Simulation summary

crystal; symmetry; theory; remark; result; experiment
tantalum disilicide (10-10) (P6_422)/thorium monotelluride (110) (Pm-3m) interface; -; r2SCAN+rVV10; -; "work of separation 2.52 J/m²; shortest distance across 2.75 Å; contact potential 1.22 eV"; -
Sr4Ta2O9; P6_3/m, #176; DFT (r2SCAN); -; "electron density of states mass 1.1 m_e; effective density of conduction states at 300 K 3e+19 per cm³; distance to the next conduction band 0.00 eV; hole mass 7.1 m_e; hole density of states mass 12 m_e; effective density of valence states at 300 K 1.1e+21 per cm³"; -
CaMgCo2N2; P-4m2, #115; DFT (PBEsol); -; "shear modulus 64 GPa; Young's modulus 165 GPa"; -
La2(SeO3)3; P-1; r2SCAN shifted to the HSE06 gap; -; "refractive index at long wavelengths 1.86; electronic permittivity 3.45; refractive index at 589 nm 1.89; birefringence at long wavelengths 0.128; birefringence at 589 nm 0.138; Abbe number 38"; -
NpP2IO8; P-1; DFT (r2SCAN); -; formation energy -2.3 eV per atom; -
film of platinum(111) on Zr-terminated orthorhombic perovskite-structured calcium zirconate (010); -; r2SCAN+rVV10; this method failed a lab check: a work of adhesion's change between two substrates; "work of separation 1.61 J/m²; work of adhesion (at most twice the metal's surface energy) 1.61 J/m²; contact angle 103 degrees"; -
marcasite CoS2; -; DFT (r2SCAN); -; "states at the Fermi level per eV per atom of its element (Co 3d) 0.48; states at the Fermi level per eV per atom of its element (S 3p) 0.22"; -
VAu2/AlGaAs2(110) stack; -; DFT (r2SCAN); -; interface energy 0.86 J/m²; -
La2MgCBi; P4/mmm, #123; r2SCAN+rVV10; -; "states at the Fermi level per eV per atom of its element (La 5d) 0.56; states at the Fermi level per eV per atom of its element (La 4f) 0.096; states at the Fermi level per eV per atom of its element (C 2p) 0.18; states at the Fermi level per eV per atom of its element (Bi 6s) 0.013; states at the Fermi level per eV per atom of its element (Bi 6p) 0.071"; -
LiMnSb; P4/nmm, #129; DFT (r2SCAN); -; distance to the next valence band of its spin 0.00 eV; -
low-cristobalite GaPO4; -; hybrid DFT (HSE06); -; calculated band gap 6.6 eV; GaPO4 (P3121): band gap = 7.1 eV
K2CuVSe2S2; Fdd2, #43; DFT (r2SCAN); -; volume 26 Å³ per atom; -